Calculated properties

[Stillinger-Weber (force field)] Cd5HgSe4Te2 in P3m1, no. 156 (remark: without LO-TO splitting): highest optical phonon frequency at Γ = 250 cm-1
[r2SCAN meta-GGA] TiNbC2 in P4/mmm, no. 123, neutral Ti_Nb center, supercell size: 32 atoms: average outward breathing displacement of the defect's nearest neighbours = -0.019 angstrom, max. displacement of host atoms = 0.022 angstrom
[r2SCAN meta-GGA] KPb2F5 in P21/c: mass per unit volume = 6.67 g/cm³, cohesive energy = 4.01 eV per atom
[r2SCAN meta-GGA] a-Mo0.77Cu0.23 (remark: a learned potential made the glass; some cells are partly ordered; this method failed its lab check): total thermal conductivity at 100 K = 2.70 W m-1 K-1, total thermal conductivity at 150 K = 3.86 W m-1 K-1, total thermal conductivity at 200 K = 4.96 W m-1 K-1, total thermal conductivity at 250 K = 6.04 W m-1 K-1, total thermal conductivity at 400 K = 9.26 W m-1 K-1, total thermal conductivity at 500 K = 11.4 W m-1 K-1
[r2SCAN meta-GGA] HgScNpO6 in P312, no. 149: minimum neptunium–oxygen bond distance d_min = 2.01 angstrom, minimum scandium–oxygen bond distance d_min = 2.10 angstrom, minimum mercury–oxygen bond distance d_min = 2.39 angstrom
[r2SCAN meta-GGA] Na3Cd2SbO6 in C2/m, no. 12: cadmium 4d occupation number per atom = 10, occupied Cd 4d band center relative to the valence band maximum = -6.40 eV, antimony 5s occupation number per atom = 0.7, occupied Sb 5s band center relative to the valence band maximum = -7.43 eV, antimony 5p occupation number per atom = 1.1, occupied Sb 5p band center relative to the valence band maximum = -3.91 eV
[r2SCAN meta-GGA] Sc3GaO6 in Cmc21, at 600 K: lattice contribution to the thermal conductivity parallel to a = 2.8 W m-1 K-1, κL,b = 2.1 W m-1 K-1, c-axis lattice thermal conductivity = 3.1 W m-1 K-1
[r2SCAN+rVV10] SiSe2F5 in C2/m, no. 12: CIELAB lightness = 39, CIE a* = -1, color parameter b* = -9, CIELAB chroma C* = 9
[r2SCAN+rVV10] NiSiSe3 in C2/m, no. 12, for T = 300 K: intragranular κ_lat along the a axis (grain size 100 nm) = 0.62 W m-1 K-1, κL ∥ b (within one 100 nm grain) = 18 W m-1 K-1, intragrain lattice thermal conductivity along c for a grain size of 100 nm = 0.76 W m-1 K-1
[r2SCAN meta-GGA] BiGaTeO6 in P312, no. 149 (remark: signs depend on the cell's orientation): SHG coefficient d22 = -1.12 pm/V
[r2SCAN+rVV10] C15H10MnO7 in C2/c, no. 15: conduction-band density-of-states effective mass = 3.4 m0, conduction band effective density of states Nc at 300 K = 1.6e+20 cm⁻³, splitting between the lowest CB and the next like-spin CB = 0.19 eV, hole mass = 24 m0, m*_DOS,h = 8.9 m0, effective density of states in the valence band at 300 K = 6.7e+20 cm⁻³
[r2SCAN meta-GGA] HgAl2Se4 in Fd-3m, no. 227: vib. free energy (50 K) = 31 meV atom⁻¹, vib. free energy (100 K) = 26 meV atom⁻¹, vib. free energy (200 K) = 6 meV atom⁻¹, vib. free energy (298 K) = -26 meV atom⁻¹, vib. free energy (600 K) = -164 meV atom⁻¹, vib. free energy (1000 K) = -407 meV atom⁻¹
[r2SCAN meta-GGA] Sc3O3(AsO4) in R3m: convex hull distance ΔE_hull = 61 meV atom⁻¹, cohesive energy = 6.21 eV per atom, mass per unit volume = 3.57 g/cm³
[AFQMC on cohesion (against r2SCAN)] ScAsO3 in R3m: change in cohesive energy on going from DFT to auxiliary-field QMC = -0.01 eV per atom
[r2SCAN meta-GGA] CrRu7Si8 in R3, no. 146: mean atomic volume = 13.0 Å³ per atom
[r2SCAN meta-GGA] RhPdZn6 in Fmmm, no. 69: orbital-resolved DOS at EF for Rh 4d (eV⁻¹ per Rh atom) = 0.55, orbital-resolved DOS at EF for Pd 4d (eV⁻¹ per Pd atom) = 0.17, orbital-resolved DOS at EF for Zn 3d (eV⁻¹ per Zn atom) = 0.009
[DFT (PBEsol)] (010) Pd3Au4 surface in Immm, no. 71, slab thickness = 3.9 Å: surface formation energy = 1.63 J m⁻²
[PBE0] L10 FePt in P4/mmm: spin contribution to the Fe magnetic moment = 3.52 Bohr magnetons, spin contribution to the Pt magnetic moment = 0.00 Bohr magnetons; vs lab value: ordered moment 2.8 μB (for Fe, by neutron diffraction, on a bulk sample)
[r2SCAN meta-GGA] TaNb2AlB8 in P6/mmm, no. 191: net magnetization = 0.00 μB per atom
[r2SCAN+rVV10] amorphous Ti60Si20La14Hf6 oxide (remark: a learned potential made the glass): minimum thermal conductivity at 300 K (Cahill-Pohl model) = 1.1 W m-1 K-1, Cahill-Pohl lower limit to the thermal conductivity at high T = 1.2 W m-1 K-1, vL = 5.73 km/s, transverse acoustic velocity = 3.01 km/s
[r2SCAN meta-GGA] LiPrSn in P63mc, no. 186: real dielectric function ε1(633 nm) = 1.4, dielectric loss factor ε″ at 633 nm wavelength = 18
[r2SCAN meta-GGA] Si, (S_Si + Al_Si) complex: association energy (Al_Si[-1] + S_Si[+2] ⇌ (Al_Si–S_Si)[+1], positive if bound) = 1.59 eV, association energy (Al_Si[-1] + S_Si[+1] ⇌ (Al_Si–S_Si)[0], positive if bound) = 1.22 eV
[Boltzmann equation in r2SCAN] MnH6C2P2O6 in P-1, no. 2: fraction of the phonon thermal conductivity carried by interband tunneling at 300 K (r2SCAN BTE) = 25.89 %, mean fractional phonon linewidth at T = 300 K from r²SCAN Boltzmann transport calculations = 5.13 %
[r2SCAN with HSE06 band edges] SrLu2O4 in Pnma, F on O's site, site 4c at 0.48 0.25 0.28, in the growth that favours it most: defect formation energy E^f for a mid-gap Fermi level = -0.82 eV